[r2SCAN] CuPd2Te4 (C2/m, monoclinic): shear modulus = 23.1 GPa, Young's modulus = 62.5 GPa, Poisson ratio = 0.35, density = 8.08 g/cm³, hydrostatic bulk modulus = 69.4 GPa, universal anisotropy index = 0.71
[r2SCAN] Cu2Al2TeS3 (C2, monoclinic): shear modulus = 35 GPa, Young's modulus = 90 GPa
[r2SCAN] Hf3O4H4 (P21/m, monoclinic): shear modulus = 105 GPa, Young's modulus = 269 GPa
[r2SCAN] L12 Mn3Sb (Pm-3m): shear modulus = 43 GPa, Young's modulus = 107 GPa
[r2SCAN] Ba2Sr(AsO4)2 (R-3m, rhombohedral): shear modulus = 37.4 GPa, Young's modulus = 97.3 GPa, Poisson ratio = 0.30, density = 5.35 g/cm³, hydrostatic bulk modulus = 80.2 GPa, universal anisotropy index = 0.23
[r2SCAN] TlV5Se8 (Cm, monoclinic): shear modulus = 31 GPa, Young's modulus = 80 GPa
[r2SCAN] C40 VSi2: shear modulus = 163 GPa, Young's modulus = 379 GPa; vs measured: shear modulus 147.9 GPa (single crystal, Hill average of measured single-crystal elastic constants), Young's modulus 331 GPa
[r2SCAN] Ba2Au4AlSi3 (P-4m2): shear modulus = 41.6 GPa, Young's modulus = 107 GPa, Poisson ratio = 0.28, density = 9.06 g/cm³, hydrostatic bulk modulus = 81.2 GPa, universal anisotropy index = 0.50
[r2SCAN+rVV10] Bi3InSn2Se8 (C2/m, monoclinic): shear modulus = 20.1 GPa, Young's modulus = 50.7 GPa, Poisson ratio = 0.27, density = 6.76 g/cm³, hydrostatic bulk modulus = 34.1 GPa, universal anisotropy index = 0.82; vs measured: density 6.954 g/cm³ (monoclinic, calculated from X-ray cell)
[r2SCAN] Cu2AsS3 (Cmc21): shear modulus = 17 GPa, Young's modulus = 47 GPa
[r2SCAN] La7Tl (Fm-3m): shear modulus = 13 GPa, Young's modulus = 33 GPa
[r2SCAN] Sc11Ru4 (Fm-3m, cubic): shear modulus = 23.6 GPa, Young's modulus = 65.4 GPa, Poisson ratio = 0.39, density = 5.03 g/cm³, hydrostatic bulk modulus = 97.3 GPa, universal anisotropy index = 0.22
[r2SCAN] alpha-Na2PtO3: shear modulus = 60.6 GPa, Young's modulus = 154 GPa, Poisson ratio = 0.27, density = 7.16 g/cm³, hydrostatic bulk modulus = 108 GPa, universal anisotropy index = 0.51
[r2SCAN] Sc2Ni3P4 (P-4m2, tetragonal): shear modulus = 84 GPa, Young's modulus = 213 GPa
[r2SCAN] YIr3B (Pm-3m, cubic): shear modulus = 115 GPa, Young's modulus = 297 GPa, Poisson ratio = 0.29, density = 15.2 g/cm³, hydrostatic bulk modulus = 236 GPa, universal anisotropy index = 0.31
[r2SCAN] MgCoRhGe (F-43m, cubic): shear modulus = 70.7 GPa, Young's modulus = 183 GPa, Poisson ratio = 0.29, density = 8.09 g/cm³, hydrostatic bulk modulus = 148 GPa, universal anisotropy index = 0.28
[r2SCAN] NbCo3In2 (P4/mmm): shear modulus = 66.9 GPa, Young's modulus = 171 GPa, Poisson ratio = 0.28, density = 9.13 g/cm³, hydrostatic bulk modulus = 131 GPa, universal anisotropy index = 0.72
[r2SCAN+rVV10] BaMo6Te3S3 (P-6, hexagonal): shear modulus = 29.5 GPa, Young's modulus = 73.1 GPa, Poisson ratio = 0.24, density = 6.14 g/cm³, hydrostatic bulk modulus = 39.1 GPa, universal anisotropy index = 2.3
[r2SCAN] Zr3Rh2PdZn2Al (Amm2, orthorhombic): shear modulus = 40.9 GPa, Young's modulus = 112 GPa, Poisson ratio = 0.37, density = 8.06 g/cm³, hydrostatic bulk modulus = 148 GPa, universal anisotropy index = 2.2
[r2SCAN] HoHg3 (P63/mmc, hexagonal): shear modulus = 18.6 GPa, Young's modulus = 51.3 GPa, Poisson ratio = 0.38, density = 13.8 g/cm³, hydrostatic bulk modulus = 71.8 GPa, universal anisotropy index = 0.56
[r2SCAN] La8NiAg2 (C2/m, monoclinic): shear modulus = 12.7 GPa, Young's modulus = 34.1 GPa, Poisson ratio = 0.34, density = 6.88 g/cm³, hydrostatic bulk modulus = 36.4 GPa, universal anisotropy index = 1.3
[r2SCAN+U] Ni2CrSnO6 (R3, rhombohedral): shear modulus = 91.1 GPa, Young's modulus = 238 GPa, Poisson ratio = 0.31, density = 6.23 g/cm³, hydrostatic bulk modulus = 206 GPa, universal anisotropy index = 0.05
[r2SCAN] LaRhGa (Pnma, orthorhombic): shear modulus = 33.5 GPa, Young's modulus = 89.2 GPa, Poisson ratio = 0.33, density = 8.28 g/cm³, hydrostatic bulk modulus = 88.9 GPa, universal anisotropy index = 0.27
[r2SCAN] Mg8RuIr7F48 (R-3, rhombohedral): shear modulus = 29 GPa, Young's modulus = 66 GPa